Calculated properties

Ga2Te5 (space group I4/m) was studied in r²SCAN, where its minimum optical phonon frequency ω_min at the Γ point (imaginary modes negative) equals 64.51 cm⁻¹, its αV/3 (300 K) equals 13.06 10⁻⁶/K, its CTE perpendicular to c at 300 K equals 15.52 10⁻⁶/K, its c-axis coefficient of thermal expansion (CTE) at 300 K equals 8.146 10⁻⁶/K, its mean Gruneisen parameter ⟨γ⟩ (300 K) equals 0.573 and its heat capacity at constant pressure (300 K) equals 170.31 J/(mol K).
B11 TiAu (space group P4/nmm, no. 129) was studied in GGA-PBEsol, where its minimum optical phonon frequency ω_min at the Γ point (imaginary modes negative) equals 105.2 cm⁻¹, its αV/3 (300 K) equals 9.545 10⁻⁶/K, its mean Gruneisen parameter ⟨γ⟩ (300 K) equals 1.926, its heat capacity at constant pressure (300 K) equals 48.42 J/(mol K) and its entropy S at T = 298.15 K equals 70.34 J/(mol K).
WAlO₄ (space group P2₁/c, no. 14) was studied in GGA-PBEsol, where its minimum optical phonon frequency ω_min at the Γ point (imaginary modes negative) equals 98.46 cm⁻¹, its αV/3 (300 K) equals 3.789 10⁻⁶/K, its mean Gruneisen parameter ⟨γ⟩ (300 K) equals 0.875, its heat capacity at constant pressure (300 K) equals 111.24 J/(mol K) and its entropy S at T = 298.15 K equals 97.44 J/(mol K).
Within r²SCAN, HfSiO4 (space group I41/amd) is found to have a minimum optical phonon frequency ω_min at the Γ point (imaginary modes negative) of 147.1 cm⁻¹, an αV/3 (300 K) of 2.879 10⁻⁶/K, a mean Gruneisen parameter ⟨γ⟩ (300 K) of 0.812, a heat capacity at constant pressure (300 K) of 99.42 J/(mol K) and an entropy S at T = 298.15 K of 88.38 J/(mol K). Experiment gives it a linear thermal expansion coefficient of 3.6 10⁻⁶/K (298 to 1573 K, XRD).
Within GGA-PBEsol, LaInO₃ (space group P2₁/m, no. 11) is found to have a minimum optical phonon frequency ω_min at the Γ point (imaginary modes negative) of 83.96 cm⁻¹, an αV/3 (300 K) of 6.231 10⁻⁶/K, a mean Gruneisen parameter ⟨γ⟩ (300 K) of 0.602, a heat capacity at constant pressure (300 K) of 104.75 J/(mol K) and an entropy S at T = 298.15 K of 122.55 J/(mol K). When LaInO3 (Pnma) is measured, the linear thermal expansion coefficient is 8.4 10⁻⁶/K (polycrystal, 300 to 1100 K, quartz dilatometer).
B8 BaO was studied in GGA-PBEsol, where its minimum optical phonon frequency ω_min at the Γ point (imaginary modes negative) equals 81.80 cm⁻¹, its αV/3 (300 K) equals 15.65 10⁻⁶/K, its CTE perpendicular to c at 300 K equals 16.18 10⁻⁶/K, its c-axis coefficient of thermal expansion (CTE) at 300 K equals 14.60 10⁻⁶/K, its mean Gruneisen parameter ⟨γ⟩ (300 K) equals 1.843 and its heat capacity at constant pressure (300 K) equals 47.64 J/(mol K). Experiment gives BaO (B1, Fm-3m) a linear thermal expansion coefficient of 17.8 10⁻⁶/K (293 to 1148 K). Experiment gives BaO (Fm-3m) a linear thermal expansion coefficient of 12.8 10⁻⁶/K, a Grüneisen parameter of 1.56 and a heat capacity of 47.78 J/(mol K).
Within r²SCAN, TaSn (space group P2₁3, no. 198) is found to have a minimum optical phonon frequency ω_min at the Γ point (imaginary modes negative) of 72.47 cm⁻¹, an αV/3 (300 K) of 8.496 10⁻⁶/K, a mean Gruneisen parameter ⟨γ⟩ (300 K) of 1.969, a heat capacity at constant pressure (300 K) of 49.22 J/(mol K) and an entropy S at T = 298.15 K of 77.34 J/(mol K).
TiAuGa (space group F-43m, no. 216) was studied in GGA-PBEsol, where its minimum optical phonon frequency ω_min at the Γ point (imaginary modes negative) equals 182.9 cm⁻¹, its αV/3 (300 K) equals 8.543 10⁻⁶/K, its mean Gruneisen parameter ⟨γ⟩ (300 K) equals 1.591, its heat capacity at constant pressure (300 K) equals 71.01 J/(mol K), its entropy S at T = 298.15 K equals 98.64 J/(mol K) and its birefringence (ne − no) equals 0.000.
TiRuRhAl (space group P4mm, no. 99) was studied in PET-OMAD-S (machine-learned potential), where its minimum optical phonon frequency ω_min at the Γ point (imaginary modes negative) equals 147.3 cm⁻¹, its αV/3 (300 K) equals 8.029 10⁻⁶/K, its CTE perpendicular to c at 300 K equals 8.239 10⁻⁶/K, its c-axis coefficient of thermal expansion (CTE) at 300 K equals 7.609 10⁻⁶/K, its mean Gruneisen parameter ⟨γ⟩ (300 K) equals 1.781 and its heat capacity at constant pressure (300 K) equals 91.16 J/(mol K).
Within r²SCAN, ordered Mg₀.₂₅Cd₀.₇₅ (space group Pm-3m, no. 221) is found to have a minimum optical phonon frequency ω_min at the Γ point (imaginary modes negative) of 74.98 cm⁻¹, an αV/3 (300 K) of 26.10 10⁻⁶/K, a mean Gruneisen parameter ⟨γ⟩ (300 K) of 2.265, a heat capacity at constant pressure (300 K) of 25.92 J/(mol K) and an entropy S at T = 298.15 K of 46.04 J/(mol K). Experiment gives MgCd3 (P63/mmc) a heat capacity of 28.24 cal/(mol K) (298 K).
MgSiO3 (space group R3c) was studied in PET-OMAD-S (machine-learned potential), where its minimum optical phonon frequency ω_min at the Γ point (imaginary modes negative) equals 263.0 cm⁻¹, its αV/3 (300 K) equals 6.428 10⁻⁶/K, its mean Gruneisen parameter ⟨γ⟩ (300 K) equals 1.369, its heat capacity at constant pressure (300 K) equals 82.45 J/(mol K) and its entropy S at T = 298.15 K equals 56.45 J/(mol K). In experiments on MgSiO3 (Pbca), the standard entropy is 66.25 J/(mol K) (298.15 K, evaluated compilation). In experiments on MgSiO3 (enstatite, Pbca), the Grüneisen parameter is 1.23 (300 K). In experiments on MgSiO3 (orthorhombic enstatite, Pbca), the heat capacity is 82.1 J/(mol K) (300 K). In experiments on MgSiO3 (phase not stated), the linear thermal expansion coefficient is 7.8 10⁻⁶/K (ceramic).
Ba₃S₂Se (space group P-3m1, no. 164) was studied in PET-OMAD-S (machine-learned potential), where its minimum optical phonon frequency ω_min at the Γ point (imaginary modes negative) equals 61.41 cm⁻¹, its αV/3 (300 K) equals 13.77 10⁻⁶/K, its CTE perpendicular to c at 300 K equals 12.61 10⁻⁶/K, its c-axis coefficient of thermal expansion (CTE) at 300 K equals 16.07 10⁻⁶/K, its mean Gruneisen parameter ⟨γ⟩ (300 K) equals 1.430 and its heat capacity at constant pressure (300 K) equals 147.96 J/(mol K).
Within PET-OMAD-S (machine-learned potential), BaAs2Sb (space group C2/m) is found to have a minimum optical phonon frequency ω_min at the Γ point (imaginary modes negative) of 20.91 cm⁻¹, an αV/3 (300 K) of 10.92 10⁻⁶/K, a mean Gruneisen parameter ⟨γ⟩ (300 K) of 0.772, a heat capacity at constant pressure (300 K) of 97.44 J/(mol K) and an entropy S at T = 298.15 K of 180.16 J/(mol K).
NbS (space group P-6m2, no. 187) was studied in PET-OMAD-S (machine-learned potential), where its minimum optical phonon frequency ω_min at the Γ point (imaginary modes negative) equals 336.0 cm⁻¹, its αV/3 (300 K) equals 8.615 10⁻⁶/K, its CTE perpendicular to c at 300 K equals 4.164 10⁻⁶/K, its c-axis coefficient of thermal expansion (CTE) at 300 K equals 17.52 10⁻⁶/K, its mean Gruneisen parameter ⟨γ⟩ (300 K) equals 1.808 and its heat capacity at constant pressure (300 K) equals 44.88 J/(mol K).
Within GGA-PBEsol, TaPdSi (space group Pnma, no. 62) is found to have a minimum optical phonon frequency ω_min at the Γ point (imaginary modes negative) of 84.45 cm⁻¹, an αV/3 (300 K) of 7.713 10⁻⁶/K, a mean Gruneisen parameter ⟨γ⟩ (300 K) of 2.010, a heat capacity at constant pressure (300 K) of 69.60 J/(mol K) and an entropy S at T = 298.15 K of 90.60 J/(mol K).
TiRhAl₂ (space group P4/mmm, no. 123) was studied in PET-OMAD-S (machine-learned potential), where its minimum optical phonon frequency ω_min at the Γ point (imaginary modes negative) equals 161.2 cm⁻¹, its αV/3 (300 K) equals 9.244 10⁻⁶/K, its mean Gruneisen parameter ⟨γ⟩ (300 K) equals 1.481, its heat capacity at constant pressure (300 K) equals 90.48 J/(mol K) and its entropy S at T = 298.15 K equals 100.68 J/(mol K).